Simulation summary

Within r2SCAN, Li2CaSnF8 (I-4, No. 82) is found to have a volume per atom of 11.2 Å^3/atom. SrCo4O8 (C2/m, No. 12) (T/K = 300) was studied in r2SCAN+U, where its frequency below which phonons contribute 50% of κ_L in 100 nm grains equals 215 1/cm and its frequency below which phonons contribute 90% of κ_L in 100 nm grains equals 360 1/cm. Sr2LaSi4 (Immm) was studied in r2SCAN, where its Sr 4d projected DOS at the Fermi level (states/eV per Sr atom) equals 0.53, its La 5d projected DOS at the Fermi level (states/eV per La atom) equals 0.56, its La 4f projected DOS at the Fermi level (states/eV per La atom) equals 0.17 and its Si 3p projected DOS at the Fermi level (states/eV per Si atom) equals 0.25. Within r2SCAN, ZrMoN2 (Pnma, No. 62) is found to have a DOS at E_F of 0.29 per eV per atom. Within MACE-MPA-0 (machine-learned potential), HfPdAu6 (C2, No. 5) is found to have a speed of sound (shear waves, polycrystal) of 1.336 km/s and a Debye temperature derived from elastic moduli of 172.4 K. Within r2SCAN+rVV10, Nb2NiS6 (C2/m, No. 12) is found to have an imaginary part of the interband dielectric function at 3 eV of 8.3 and an imaginary part of the interband dielectric function at 5 eV of 12. A self-trapped electron polaron in AgMg2AlTe4 (I-42m, No. 121) was studied in r2SCAN+rVV10 (remark: no self-trapped carrier was found), where its polaron binding energy equals 0.00 eV. Within r2SCAN+rVV10 shifted to the HSE06 gap, NBrCl (P-1, No. 2) is found to have a lowest photon energy with direct absorption coefficient α_dir ≥ 1 μm⁻¹ of 3.51 eV, a calculated absorption onset relative to the band gap of 0.47 eV, a lowest photon energy with direct absorption coefficient α_dir ≥ 10 μm⁻¹ of 3.81 eV, an optical absorption coefficient for vertical transitions at a wavelength of 589 nm of 0.00 per μm and a theoretical maximum power conversion efficiency of a 0.5 μm thick solar cell from direct absorption of 1.4 %. BaAu2P4 (Fddd, No. 70) was studied in r2SCAN with spin–orbit coupling (remark: The undoped crystal's own electrons and holes change the coefficient by 10 μV/K or more up to 10¹⁸ per cm³ at 600 K and up to 10¹⁹ at 900 K, and the second set's often at heavier doping and lower temperature too. Those values hang on the gap, and on giving electrons and holes the same relaxation time. r2SCAN usually makes a gap too narrow. HSE06 gives these bands a gap of 0.74 eV), where its intrinsic Seebeck coefficient along the a axis at 300 K equals 592 μV/K, its intrinsic Seebeck coefficient along the a axis at 600 K equals 336 μV/K, its intrinsic Seebeck coefficient along the a axis at 900 K equals 250 μV/K, its intrinsic S_bb(300 K) equals 276 μV/K, its intrinsic S_bb(600 K) equals 157 μV/K and its intrinsic S_bb(900 K) equals 115 μV/K. perovskite calcium manganite (Pnma, No. 62) was studied in r2SCAN+U and HSE06, where its static relative permittivity equals 36.1. In the lab, it shows a static permittivity of 40 (polycrystal, ac impedance). Within PET-MAD-S 1.6 (machine-learned potential), CsCaTlF4 (I4mm, No. 107) is found to have an enthalpy of formation of -3.19 eV/atom. Within r2SCAN with HSE06 band edges, Mn_Ga in Lu3Ga5O12 garnet (crystallographic site 24d, x/a = 0.38, y/b = 0, z/c = 0.25) is found to have a zero-phonon line (ZPL) for hole capture at q = 0 of 2.62 eV, a structural relaxation energy after a defect of charge 0 captures a hole of 1.15 eV, a mean phonon energy of the q → q + 1 hole-capture transition with q = 0 of 66 meV, a Huang–Rhys factor (lower bound) for hole capture in the 0 charge state of 17.4, a classical energy barrier for hole capture by multiphonon emission at charge 0 of 0.47 eV and a peak emission energy E_em for hole capture at charge 0 (if radiative) of 1.47 eV.